First-principles data

Crystal & Space group & Case & Functional & Remark & Result & experiment \\
\hline
Mg3ZnGe8 & R-3m & - & r2SCAN & - & lowest ω_opt(Γ) (< 0 if imaginary) -66.05 cm⁻¹ & - \\
V6C5 & C2/m & lattice fixed to that of Nb6C5 & PBEsol & - & lowest ω_opt(Γ) (< 0 if imaginary) 157.6 cm⁻¹ & - \\
La3Au3SbAs2H3 & R3 & - & PET-OMAD-S (machine-learned potential) & - & lowest ω_opt(Γ) (< 0 if imaginary) 45.85 cm⁻¹ & - \\
chalcostibite copper antimony disulfide & Pnma & under uniaxial strain of -2.4% in the [010] direction, other dimensions fixed & PBEsol & - & lowest ω_opt(Γ) (< 0 if imaginary) 30.76 cm⁻¹ & - \\
Zr3S2Se4 & R3 & - & rVV10 & - & lowest ω_opt(Γ) (< 0 if imaginary) 59.90 cm⁻¹ & - \\
CaPt3ZnAl & P2/m & - & r2SCAN & - & lowest ω_opt(Γ) (< 0 if imaginary) 58.29 cm⁻¹ & - \\
Au3In4 & R-3m & - & PBEsol & - & lowest ω_opt(Γ) (< 0 if imaginary) 37.01 cm⁻¹ & - \\
scandium niobate & I41/a & - & PBEsol & - & lowest ω_opt(Γ) (< 0 if imaginary) 104.0 cm⁻¹; relative permittivity ε_r (electronic contribution, averaged over directions) 5.723; directionally averaged long-wavelength refractive index 2.392; optical birefringence (extraordinary minus ordinary) -0.132 & - \\
wurtzite cadmium sulfide & - & [11-20] axis strained uniaxially by -1% & r2SCAN & - & lowest ω_opt(Γ) (< 0 if imaginary) 41.20 cm⁻¹; directionally averaged lattice thermal conductivity κ_L at 300 K 14.06 W m⁻¹ K⁻¹; κ_L perpendicular to c at 300 K 13.87 W m⁻¹ K⁻¹; κ_ph ∥ c at 300 K 14.45 W m⁻¹ K⁻¹; Tr(κ_L)/3 at 300 K with zero isotopic mass variance 14.80 W m⁻¹ K⁻¹ & unstrained CdS (P63mc): thermal conductivity 20 W/(m K) (283 K, handbook value); unstrained CdS (greenockite, P63mc): thermal conductivity 14 W/(m K) (in the basal plane), thermal conductivity 16 W/(m K) (along c) \\
ZrNb2 & Cmcm & - & r2SCAN & - & lowest ω_opt(Γ) (< 0 if imaginary) 70.16 cm⁻¹ & - \\
IrCu2Ga & P4/mmm & - & PBEsol & doubtful: differences from other cells or methods may come from unequal k-meshes, smearings or other settings & lowest ω_opt(Γ) (< 0 if imaginary) 133.3 cm⁻¹ & - \\
CsNaAg2Se2 & P-3m1 & - & PBEsol & - & lowest ω_opt(Γ) (< 0 if imaginary) 46.02 cm⁻¹ & - \\
SiS2 & P21/c & - & rVV10 & - & lowest ω_opt(Γ) (< 0 if imaginary) 26.29 cm⁻¹ & - \\
As2GeO5 & Cmc21 & - & PBEsol & - & lowest ω_opt(Γ) (< 0 if imaginary) 34.26 cm⁻¹; relative permittivity ε_r (electronic contribution, averaged over directions) 4.044; directionally averaged long-wavelength refractive index 2.011 & - \\
A15 V3Au & - & (110) biaxial strain, ε_∥ = +1.6%, ε_⊥ = 0 & PBEsol & - & lowest ω_opt(Γ) (< 0 if imaginary) 78.55 cm⁻¹ & - \\
Mg3Y & Pm-3m & - & rev-vdW-DF2 & - & lowest ω_opt(Γ) (< 0 if imaginary) 156.9 cm⁻¹ & - \\
PbAg2SiS3Se & P1 & - & PET-OMAD-S (machine-learned potential) & - & lowest ω_opt(Γ) (< 0 if imaginary) 25.76 cm⁻¹ & - \\
Hg3Se2Te & C222 & - & r2SCAN & - & lowest ω_opt(Γ) (< 0 if imaginary) 12.20 cm⁻¹ & - \\
AuNi3 & Pm-3m & - & MACE-MPA-0 (machine-learned potential) & - & lowest ω_opt(Γ) (< 0 if imaginary) 121.8 cm⁻¹ & - \\
In5N3P2 & R-3m & - & r2SCAN & - & lowest ω_opt(Γ) (< 0 if imaginary) 62.10 cm⁻¹ & - \\
lonsdaleite (carbon) & - & - & PET-OMAD-S (machine-learned potential) & - & lowest ω_opt(Γ) (< 0 if imaginary) 497.4 cm⁻¹; directionally averaged lattice thermal conductivity κ_L at 300 K 1597 W m⁻¹ K⁻¹; κ_L perpendicular to c at 300 K 1651 W m⁻¹ K⁻¹; κ_ph ∥ c at 300 K 1490 W m⁻¹ K⁻¹; Tr(κ_L)/3 at 300 K with zero isotopic mass variance 1991 W m⁻¹ K⁻¹ & C (diamond, Fd-3m): thermal conductivity 2000 W/(m K) (293 K); C (graphite, P63/mmc): thermal conductivity 2000 W/(m K) (in the basal plane, 298 K, HOPG); C (pyrolytic graphite, P63/mmc): thermal conductivity 5.7 W/(m K) (along c, 300 K) \\
2H-BaNiO3 & P63/mmc & - & r2SCAN & - & lowest ω_opt(Γ) (< 0 if imaginary) 31.83 cm⁻¹; relative permittivity ε_r (electronic contribution, averaged over directions) 5.556; directionally averaged long-wavelength refractive index 2.357 & - \\
Sr2Cu & Pnnm & on the lattice of Sr2Au & HISS & - & lowest ω_opt(Γ) (< 0 if imaginary) 31.97 cm⁻¹ & - \\
AgCuF3 & Pnma & - & PBEsol & - & lowest ω_opt(Γ) (< 0 if imaginary) 48.12 cm⁻¹ & - \\
Al3In3Se2S4 & P1 & - & PBEsol & - & lowest ω_opt(Γ) (< 0 if imaginary) 31.79 cm⁻¹ & - \\
Hf3GeC & Cmcm & - & MACE-MPA-0 (machine-learned potential) & - & lowest ω_opt(Γ) (< 0 if imaginary) 79.67 cm⁻¹ & - \\
Tl2HSBr & P21/m & [100] axis strained uniaxially by -2% & r2SCAN & - & lowest ω_opt(Γ) (< 0 if imaginary) 23.08 cm⁻¹; relative permittivity ε_r (electronic contribution, averaged over directions) 5.701; directionally averaged long-wavelength refractive index 2.388 & - \\
Nb2MoAl & Ama2 & - & PET-MAD-S 1.6 (machine-learned potential) & - & lowest ω_opt(Γ) (< 0 if imaginary) 127.4 cm⁻¹ & - \\
Zr2Ni2Sn & Cmmm & - & HISS & - & lowest ω_opt(Γ) (< 0 if imaginary) 95.45 cm⁻¹ & - \\
HgCd4SSe4 & R3m & - & HSE06 & - & lowest ω_opt(Γ) (< 0 if imaginary) 22.12 cm⁻¹ & - \\
Lu2PdAg & P4/mmm & [110] axis strained uniaxially by +0.5% & HSE06 & - & lowest ω_opt(Γ) (< 0 if imaginary) 63.63 cm⁻¹ & - \\
YRu2P2 & I4/mmm & - & r2SCAN & - & lowest ω_opt(Γ) (< 0 if imaginary) 96.02 cm⁻¹ & - \\